We ran r²SCAN on Ni7Be4Zn2Si in P4/mmm and found that its magnetic moment is 0.00 μB per atom.
We ran r2SCAN+rVV10 on monoclinic magnesium tetraboride in C2/m, monoclinic and found that its magnetic moment is 0.00 μB per atom.
We ran r2SCAN+rVV10 on orthorhombic Sc$_5$GaTe$_4$ in Cmcm, orthorhombic and found that its magnetic moment is 0.00 μB per atom.
When rhombohedral double perovskite Sr$_2$CrOsO$_6$ is calculated with r²SCAN, the magnetic moment is 0.00 μB per atom. As measured, it has a saturation moment per atom of 0.022 μB (polycrystal, 4.5 K, vibrating-sample magnetometry up to 35 T).
When BaTiV2O8 in P-3m1 is calculated with r²SCAN, the magnetic moment is 0.00 μB per atom.
When cubic Cs$_2$TlRuF$_6$ in Fm-3m, cubic is calculated with r²SCAN, the magnetic moment is 0.10 μB per atom.
We ran r2SCAN+rVV10 on orthorhombic CsRbBiSb in P2$_1$2$_1$2$_1$, orthorhombic and found that its magnetic moment is 0.00 μB per atom.
When orthorhombic LaGdZr$_2$O$_7$ in Imma, orthorhombic is calculated with r²SCAN, the magnetic moment is 0.00 μB per atom.